DFT results

La2CrIr3As4 [P-4m2] | r2SCAN | E above hull: 82 meV/atom | atomization energy per atom: 5.31 eV/atom | total density of states (TDOS) at E_F: 0.39 per eV per atom | band-structure Sommerfeld coefficient γ_band: 9.3 mJ/(mol K²) | theoretical density: 10.55 g/cm3 | heat of formation with spin-orbit effects included: -0.886 eV/atom
ScIrSi [Pnma] | r2SCAN | E above hull: 0.0 meV/atom | atomization energy per atom: 6.51 eV/atom | total density of states (TDOS) at E_F: 0.26 per eV per atom | band-structure Sommerfeld coefficient γ_band: 1.83 mJ/(mol K²) | theoretical density: 9.23 g/cm3 | heat of formation with spin-orbit effects included: -1.227 eV/atom
B2 NiSi [Pm-3m] | r2SCAN | superconducting energy gap: 0.11 meV | London length λ_L: 41 nm | ξ: 1100 nm | Sommerfeld constant γ including the electron-phonon factor (1 + λ): 1.5 mJ/(K² mol of formula units) | density of states at the Fermi level for both spins: 0.21 per eV per atom | ω_p: 5.9 eV [expt.: NiSi (Pnma): Sommerfeld coefficient = 1.73 mJ/(mol K²), plasma energy = 3.8 eV (Drude fit to optical constants)]
Hf6C3O2N [C2/m] | r2SCAN | E above hull: 70 meV/atom | atomization energy per atom: 7.75 eV/atom | total density of states (TDOS) at E_F: 0.23 per eV per atom | band-structure Sommerfeld coefficient γ_band: 6.5 mJ/(mol K²) | theoretical density: 13.13 g/cm3 | heat of formation with spin-orbit effects included: -1.787 eV/atom
ordered Hf0.8Zr0.2Co(110) [P4/mmm], t_film = 4.4 Å | PBEsol+DMFT | coefficient of the T-linear term in the electronic heat capacity: 4.380 mJ/(mol K²)
Ba3Au4Al4 [I-43m] | r2SCAN | E above hull: 58 meV/atom | atomization energy per atom: 3.74 eV/atom | total density of states (TDOS) at E_F: 1.09 per eV per atom | band-structure Sommerfeld coefficient γ_band: 28.3 mJ/(mol K²) | theoretical density: 7.86 g/cm3 | heat of formation with spin-orbit effects included: -0.664 eV/atom
Y2Zn2Al3 [Cmcm] | r2SCAN | E above hull: 51 meV/atom | atomization energy per atom: 3.60 eV/atom | total density of states (TDOS) at E_F: 0.32 per eV per atom | band-structure Sommerfeld coefficient γ_band: 5.32 mJ/(mol K²) | theoretical density: 4.56 g/cm3
Na5VO5 [Pbcm] | r2SCAN, harmonic | upper-to-lower edge frequency ratio of the lowest phonon band gap (r2SCAN, 1 if no gap): 1.11 | phonon zero-point energy computed with the r2SCAN functional: 57.0 meV/atom | S_vib(298 K, r2SCAN): 255 J/(mol K)
NbMnFeGa [F-43m] | r2SCAN | E above hull: 104 meV/atom | atomization energy per atom: 4.43 eV/atom | total density of states (TDOS) at E_F: 0.30 per eV per atom | band-structure Sommerfeld coefficient γ_band: 2.88 mJ/(mol K²) | theoretical density: 7.91 g/cm3
Ba2HgBiAs [Cmc2_1] | r2SCAN+rVV10 | E above hull: 10 meV/atom | atomization energy per atom: 3.16 eV/atom | total density of states (TDOS) at E_F: 0.012 per eV per atom | band-structure Sommerfeld coefficient γ_band: 0.15 mJ/(mol K²) | theoretical density: 7.14 g/cm3 | heat of formation with spin-orbit effects included: -1.018 eV/atom
YbU4N5 [R-3m] | r2SCAN | E above hull: 10 meV/atom | atomization energy per atom: 6.35 eV/atom | total density of states (TDOS) at E_F: 0.88 per eV per atom | band-structure Sommerfeld coefficient γ_band: 20.8 mJ/(mol K²) | theoretical density: 13.55 g/cm3 | heat of formation with spin-orbit effects included: -1.607 eV/atom
ZrCr2 [Cmcm] | r2SCAN | E above hull: 127 meV/atom | atomization energy per atom: 4.09 eV/atom | total density of states (TDOS) at E_F: 0.75 per eV per atom | band-structure Sommerfeld coefficient γ_band: 5.34 mJ/(mol K²) | theoretical density: 6.50 g/cm3 [expt.: ZrCr2 (phase not stated): density = 6.8 g/cm³]
Y2CBr2 [R-3m] | r2SCAN+rVV10 | C_V at 50 K: 34.5 J/(mol K) | C_V at 100 K: 74.0 J/(mol K) | C_V at 200 K: 103.5 J/(mol K) | C_V at 298 K: 113.5 J/(mol K) | C_V at 600 K: 121.5 J/(mol K) | C_V at 1000 K: 123.5 J/(mol K)
strontium hexaluminate (SrAl12O19) [P6_3mc] | r2SCAN | C_V at 50 K: 22 J/(mol K) | C_V at 100 K: 115 J/(mol K) | C_V at 200 K: 352 J/(mol K) | C_V at 298 K: 515 J/(mol K) | C_V at 600 K: 704 J/(mol K) | C_V at 1000 K: 762 J/(mol K)
ordered CaRh2Sb1.5As0.5 [P-4m2] | r2SCAN | E above hull: 64 meV/atom | atomization energy per atom: 4.39 eV/atom | total density of states (TDOS) at E_F: 0.56 per eV per atom | band-structure Sommerfeld coefficient γ_band: 6.55 mJ/(mol K²) | theoretical density: 7.55 g/cm3 | heat of formation with spin-orbit effects included: -0.742 eV/atom
Y3PdPt2In3 [P-62m] | r2SCAN | E above hull: 0.0 meV/atom | atomization energy per atom: 4.96 eV/atom | total density of states (TDOS) at E_F: 0.71 per eV per atom | band-structure Sommerfeld coefficient γ_band: 15.03 mJ/(mol K²) | theoretical density: 9.44 g/cm3 | heat of formation with spin-orbit effects included: -1.065 eV/atom
ordered Hf0.5Zr2.5N2 [C2/m] | r2SCAN, harmonic, at constant volume | molar heat capacity at constant volume at 298 K (harmonic, r²SCAN): 103.0 J/(mol K)
Ti4CrRu3 [P4/mmm] | r2SCAN | E above hull: 23 meV/atom | atomization energy per atom: 5.76 eV/atom | total density of states (TDOS) at E_F: 0.51 per eV per atom | band-structure Sommerfeld coefficient γ_band: 9.60 mJ/(mol K²) | theoretical density: 7.87 g/cm3
VTeSe4 [C2/m] | r2SCAN+rVV10 | E above hull: 28 meV/atom | atomization energy per atom: 3.45 eV/atom | total density of states (TDOS) at E_F: 0.18 per eV per atom | band-structure Sommerfeld coefficient γ_band: 2.52 mJ/(mol K²) | theoretical density: 5.54 g/cm3 | heat of formation with spin-orbit effects included: -0.402 eV/atom
MgHg3Te4 [P-43m] | r2SCAN | average Grüneisen parameter at 300 K: 0.640 | constant-pressure heat capacity at 300 K: 194.80 J/(mol K) | entropy at 298.15 K: 401.12 J/(mol K)
HfNiSi3 [Cmmm] | r2SCAN | E above hull: 31 meV/atom | atomization energy per atom: 5.54 eV/atom | total density of states (TDOS) at E_F: 0.18 per eV per atom | band-structure Sommerfeld coefficient γ_band: 2.10 mJ/(mol K²) | theoretical density: 7.27 g/cm3 | heat of formation with spin-orbit effects included: -0.534 eV/atom
Ce2YbPdPt2Sn3 [Amm2] | r2SCAN | E above hull: 0.0 meV/atom | atomization energy per atom: 4.96 eV/atom | total density of states (TDOS) at E_F: 1.06 per eV per atom | band-structure Sommerfeld coefficient γ_band: 22.50 mJ/(mol K²) | theoretical density: 10.65 g/cm3 | heat of formation with spin-orbit effects included: -1.035 eV/atom
Li2CoSnS4 [Pc] | r2SCAN | 50 K vibrational entropy: 21.6 J/(mol K) | 100 K vibrational entropy: 65.6 J/(mol K) | 200 K vibrational entropy: 150.4 J/(mol K) | 298 K vibrational entropy: 216.0 J/(mol K) | 600 K vibrational entropy: 346.4 J/(mol K) | 1000 K vibrational entropy: 446.4 J/(mol K)
Co2O [Pnnm], at the lattice parameters of Co2N | PBEsol+DMFT | coefficient of the T-linear term in the electronic heat capacity: 39.84 mJ/(mol K²)
selenium(IV) oxide (SeO2) [P2_12_12_1] | r2SCAN+rVV10 | 50 K vibrational entropy: 7.8 J/(mol K) | 100 K vibrational entropy: 21.9 J/(mol K) | 200 K vibrational entropy: 48.0 J/(mol K) | 298 K vibrational entropy: 68.7 J/(mol K) | 600 K vibrational entropy: 113.1 J/(mol K) | 1000 K vibrational entropy: 149.1 J/(mol K) [expt.: SeO2 (tetragonal, P42/mbc): standard entropy = 66.7 J/(mol K) (298.15 K)]
Pt5Al3 [Cmmm] | r2SCAN | E above hull: 6 meV/atom | atomization energy per atom: 5.85 eV/atom | total density of states (TDOS) at E_F: 0.29 per eV per atom | band-structure Sommerfeld coefficient γ_band: 5.52 mJ/(mol K²) | theoretical density: 15.07 g/cm3 | heat of formation with spin-orbit effects included: -0.919 eV/atom [expt.: Pt5Al3 (Pbam): formation enthalpy = -704 kJ/mol (quoted from the de Boer and Pretorius compilations); Pt5Al3 (Pbam): density = 15.342 g/cm³ (X-ray)]
W3VS8 [P-6m2] | PBEsol+DMFT | coefficient of the T-linear term in the electronic heat capacity: 11.59 mJ/(mol K²)
Hf2PdGe2 [C2/m] | r2SCAN | E above hull: 69 meV/atom | atomization energy per atom: 5.64 eV/atom | total density of states (TDOS) at E_F: 0.44 per eV per atom | band-structure Sommerfeld coefficient γ_band: 5.15 mJ/(mol K²) | theoretical density: 11.56 g/cm3 | heat of formation with spin-orbit effects included: -0.721 eV/atom
Ca2Ni2Au [Immm] | r2SCAN | E above hull: 85 meV/atom | atomization energy per atom: 3.72 eV/atom | total density of states (TDOS) at E_F: 0.45 per eV per atom | band-structure Sommerfeld coefficient γ_band: 5.35 mJ/(mol K²) | theoretical density: 6.82 g/cm3 | heat of formation with spin-orbit effects included: -0.351 eV/atom
Sc3Sb2Te [P6_3/mmc], temperature: 300 | self-consistent phonons (a learned potential corrected by r2SCAN+rVV10, on DFT's structure as the potential relaxed it when warm) | SCPH vibrational entropy S_vib at 300 K (r2SCAN-corrected potential): 213.6 J/(mol K) | temperature above which the structure is dynamically stable by SCPH with a machine-learning potential corrected to r2SCAN: 0.0 K | anharmonicity measure σ^A at 300 K without zero-point motion (SCPH, r2SCAN-corrected potential): 0.18
CuAg2N [C2/m], on the lattice of CuAg2O | PBEsol+DMFT | coefficient of the T-linear term in the electronic heat capacity: 1.492 mJ/(mol K²)
Ta2ON2 [Cmc2_1] | PET-MAD, harmonic, on a structure that the potential relaxed and DFT didn't | upper-to-lower edge frequency ratio of the lowest phonon band gap (machine-learning potential, 1 if no gap): 1.09 | zero-point energy from a machine-learned potential: 69.2 meV/atom | S_vib (298 K, MLIP): 94.0 J/(mol K)